DFT-HSE06 gives CeLiNH2 [Cmcm, #63] a calculated direct gap Eg^dir of 2.55 eV.
PBE+D3(BJ) gives the point defect Ti_Mo (site 1 of 3) in ReMo3Se8 [Pmm2, #25] (site fraction 1/6) an a-axis lattice constant of 3.302 angstrom, a unit cell dimension b of 12.34 angstrom, a lattice constant c of 5.702 angstrom, an average distance from the impurity site to the 6 nearest atoms of 2.521 angstrom and a relative change in volume per atom of -1.247 %.
r2SCAN+rVV10 predicts that ZrUO4Cl2 [Pm, #6] (spin polarization neglected) has a mass per unit volume of 5.43 g/cm³ and an atomization energy per atom of 6.14 eV atom⁻¹.
DFT-PBEsol predicts that TaBiO4 [Cmmm, #65] (at the lattice parameters of BiVO4) has a calculated E_gap of 1.18 eV. Experimentally, unstrained TaBiO4 (phase not stated) has a band gap of 2.7 eV.
DFT-r2SCAN predicts that Co3MoB2 [P6/mmm, #191] has a rigidity modulus of 176 GPa and a tensile modulus of 444 GPa.
DFT-PBEsol gives MgNaAs [P4/nmm, #129] (+1% isotropic strain within the (001) plane) a strain along the (001) plane normal of -0.617 %.
DFT-PBEsol predicts that rock-salt ZnO [Fm-3m, #225] has a Hill-averaged Poisson ratio of 0.335, a speed of sound (longitudinal, polycrystalline) of 6.354 km s⁻¹, an isotropic aggregate VS of 3.163 km s⁻¹ and a Debye temperature from elastic wave velocities of 494.4 K. Experimentally, ZnO (P63mc) has a Poisson's ratio of 0.34, a longitudinal speed of sound of 6350 m/s and a transverse speed of sound of 2.86 km/s (298 K). Experimentally, ZnO (wurtzite, P63mc) has a Debye temperature of 400 K (300 K).
DFT-PBE gives YbSbN2 [R-3m] a mass per unit volume of 9.13 g/cm³, a decomposition energy (negative if stable) of 445 meV/atom, an atomization energy per atom of 3.88 eV atom⁻¹ and a DOS at the Fermi level of 1.16 per eV per atom.
r2SCAN+rVV10 predicts that In3Cs2 [I4/mmm, #139] has a calculated E_gap of 0.07 eV.
SevenNet-l3i5+D3(BJ) (machine-learned potential) gives Janus SnSSe [P3m1] (+1% biaxial strain in the (0001) plane) a lowest zone-center optical phonon frequency (negative if imaginary) of 117.7 1/cm.
PW91 gives a neutral Sb vacancy in zinc-blende GaSb [F-43m] (32-atom cell) a calculated HOMO-LUMO energy gap ΔEHL of 0.000 eV.
PET-OMat, harmonic (on a structure that the potential relaxed and DFT didn't) gives FeRhF8 [C2/m] a MLIP-predicted lowest ω_opt(Γ) (< 0 if imaginary) of 21 1/cm, a highest Γ-point phonon frequency without LO-TO splitting (machine-learning potential) of 678 1/cm, a lowest cell-doubling zone-boundary phonon frequency (MLIP, imaginary modes shown as negative) of 10 1/cm, a largest imaginary phonon frequency from a machine-learning potential (given as negative, 0 if none) of 0 1/cm, a highest phonon wavenumber calculated with a machine-learning force field of 694 1/cm and a first moment of the normalised phonon DOS from a machine-learned potential of 287 1/cm.
DFT-PBEsol predicts that MnSeTe [P21/c] (+1.2% uniaxial strain along [001]) has a DOS within ~0.4 eV of EF of 0.671 states/eV per atom, a spin polarization around the Fermi energy of 8.67 %, a maximum local spin moment of 3.214 μB, an E_strain of 1.090 meV/atom and a σ_uniaxial (tensile > 0) of 1.840 GPa.
DFT-PBE predicts that LaKO2 [R-3m, #166] has a mass per unit volume of 4.59 g/cm³, a decomposition energy (negative if stable) of -104 meV/atom and an atomization energy per atom of 5.47 eV atom⁻¹. Measurements on it find a density of 4.68 g/cm³ (α-NaFeO2 type, powder, directly measured, not X-ray density).
DFT-PBE gives α-Mg a DOS within ~0.2 eV of EF of 0.388 states/eV per atom.
HSE06@PBE predicts that rutile-type SiO2 (-1% strain applied along the [110] axis) has a calculated direct gap Eg,dir of 7.628 eV. When unstrained SiO2 (P42/mnm) is measured, the optical gap is 8.75 eV (single crystal, 290 K, optical absorption threshold).